Formula  Symmetry  Case  Functional  Remark  Result  experiment
CrO$_{12}$P$_{3}$SnSr  No. 148  -  r2SCAN+U  -  electron occupation of the 3d subshell per chromium atom 4.0; centre of gravity of the occupied Cr 3d states with respect to the top of the valence band -1.85 eV; electron occupation of the 5s subshell per tin atom 0.6; centre of gravity of the occupied Sn 5s states with respect to the top of the valence band -9.00 eV; electron occupation of the 5p subshell per tin atom 0.9; centre of gravity of the occupied Sn 5p states with respect to the top of the valence band -6.47 eV  -
ScSnZr  No. 129  -  r2SCAN  -  modulus of elasticity in shear 35.3 GPa; E 92.8 GPa; Poisson's coefficient ν 0.32; density 5.93 g/cm^3; bulk modulus (K) 83.3 GPa; universal anisotropy index A^U 1.8  -
Au$_{2}$SnZr  No. 123  -  r2SCAN  -  worst-axis resistivity scaling figure of merit ρ$_{0}$ × λ 14.7 ×10⁻¹⁶ Ω m²  -
CsCl-type AlIr(221) slab  -  -  r2SCAN  -  vacuum work function 4.83 eV  -
N$_{2}$Sn$_{3}$Sr$_{7}$  No. 65  -  r2SCAN  -  compression modulus 41 GPa  -
F$_{6}$GeMnNa$_{2}$  No. 146  -  r2SCAN + SOC  -  spin contribution to the magnetization 0.43 T  -
germanium(IV) sulfide  No. 92  -  PBEsol  -  minimum optical phonon frequency ω$_{min}$ at the Γ point (imaginary modes negative) 47.90 cm⁻¹  -
BaMg$_{3}$N$_{4}$Ti  No. 8  -  r2SCAN  signs depend on the cell's orientation  piezoelectric modulus d$_{11}$ -0.9 pC/N; piezoelectric modulus d$_{12}$ 1.7 pC/N; piezoelectric modulus d$_{13}$ -1.4 pC/N; piezoelectric modulus d$_{15}$ -1.6 pC/N; piezoelectric modulus d$_{24}$ -3.2 pC/N; piezoelectric modulus d$_{26}$ 1.4 pC/N  -
HfSn2S4Se2  C2/m  sheet, 1 layer  HSE12s  -  calculated E$_{g}$ 1.31 eV  -
FSeTe  No. 2  -  r2SCAN+rVV10  -  formation energy -0.83 eV/atom  -
BaO$_{8}$V$_{3}$  No. 2  at 600 kelvin  r2SCAN+U  -  lattice thermal conductivity along the a axis within a single 100 nm grain 1.8 W m⁻¹ K⁻¹; b-axis lattice thermal conductivity of a single 100 nm grain 1.7 W m⁻¹ K⁻¹; c-axis κ$_{ph}$ within one 100 nm crystallite 1.1 W m⁻¹ K⁻¹  -
ordered LiSe$_{0.75}$S$_{0.25}$  No. 156  -  r2SCAN  -  formation energy -1.02 eV/atom  -
In2SnI4  C2/m  at 2 GPa  PBEsol  -  density 6.010 g/cm^3; nearest-neighbor distance averaged over all atoms 3.112 Å; distance from iodine to the closest atom in its first coordination shell 3.071 Å; d$_{max}$ from I to its first coordination shell 3.685 Å; volumetric change -21.06 %  -
ramsdellite manganese(IV) oxide  No. 62  -  r2SCAN+U  -  one-dimensional rms displacement of Mn atoms at 0 K 0.034 Å; one-dimensional rms displacement of O atoms at 0 K 0.050 Å  -
NaLiWF6  C2/c  -  HSE06  -  calculated smallest direct band-gap energy E$_{g}$,dir 2.17 eV  -
Br$_{6}$KU  No. 9  -  r2SCAN+rVV10  -  shortest U–Br distance 2.67 Å; shortest K–Br distance 3.26 Å  -
Ba2LaTaO6  P21/c  holes  r2SCAN + SOC  -  Seebeck coefficient at room temperature and a carrier concentration of 1e+18 cm⁻³ 753 μV/K; Seebeck coefficient at room temperature and a carrier concentration of 1e+19 cm⁻³ 555 μV/K; Seebeck coefficient at room temperature and a carrier concentration of 1e+20 cm⁻³ 358 μV/K; Seebeck coefficient at room temperature and a carrier concentration of 1e+21 cm⁻³ 168 μV/K  -
F$_{2}$O$_{6}$Y$_{4}$  No. 166  -  r2SCAN  -  magnetization M 0.00 μB/atom  -
CoO$_{6}$SbSr$_{2}$  No. 14  -  r2SCAN  -  Néel temperature 91 K; T$_{MFA}$ 147 K; Weiss temperature θ$_{W}$ -291 K; magnon bandwidth W 31 meV; maximum magnon velocity 18 km s⁻¹; minimum magnon velocity v$_{min}$ 6.5 km s⁻¹  CoO6SbSr2 (phase not stated): Néel temperature 35 K (approximate)
P41212 SiO2(100) on Fm-3m CaO(100), fit 2  -  -  r2SCAN+rVV10  -  shortest interatomic distance across the interface 1.64 Å  -
Ca2Ir2Sb  C2/c  -  r2SCAN  -  modulus of elasticity in shear 40.5 GPa; E 106 GPa; Poisson's coefficient ν 0.31; density 8.83 g/cm^3; bulk modulus (K) 88.4 GPa; universal anisotropy index A^U 0.36  -
Ga2VO4  Imma  (011) surface, ending in half a plane of Ga over Ga and O  r2SCAN  -  local moment on the vanadium atoms nearest the surface 1.42 μ_B  -
NbSb3(PO4)6  R3  -  r2SCAN  -  position of the strongest Raman peak 1241 cm⁻¹; integrated intensity of the strongest Raman line as a percentage of the total 37; absolute Raman efficiency of the dominant peak 920 ×10⁻⁹ per cm per sr; Raman efficiency (total) 2500 ×10⁻⁹ per cm per sr; ⟨ε$_{∞}$⟩ 3.20  -
potassium perbromate  No. 62  -  HSE06  -  calculated E$_{g}$ 5.88 eV  -
ThSi2-type yttrium disilicide  No. 141  -0.5% (110) biaxial strain  PBEsol  -  V/N 18.6 A^3/atom  unstrained YSi2 (P6/mmm): volume 17.71 Å³/atom (diffraction)
Au$_{2}$Fe  No. 139  -  r2SCAN  -  magnetization M 0.00 μB/atom  -
GeHfO$_{8}$Ti$_{2}$  No. 65  -  HSE06  -  calculated E$_{g}$ 3.45 eV  -
Pd$_{9}$TaY$_{2}$  No. 123  -  r2SCAN  -  DOS at the Fermi level 0.13 per eV per atom  -
SbScSe$_{3}$  No. 160  at 600 kelvin  r2SCAN+rVV10  -  median phonon MFP for thermal transport 20 nm; median heat-carrier speed 2.0 km s⁻¹; median phonon lifetime (heat-carrying modes) 7.4 ps  -
O$_{6}$PPbV  No. 14  -  r2SCAN  -  mean Pb Bader volume 21.5 Å³; mean V Bader volume 6.5 Å³; mean P Bader volume 2.8 Å³; mean O Bader volume 14.3 Å³  -
K2NiF4-type dibarium stannate  -  +3% axial strain in the [100] direction  DD-r2SCANH  -  calculated E$_{g}$ 5.18 eV  -
Ba$_{8}$GaIn$_{2}$  No. 12  -  PBEsol  -  V/N 42.2 A^3/atom  -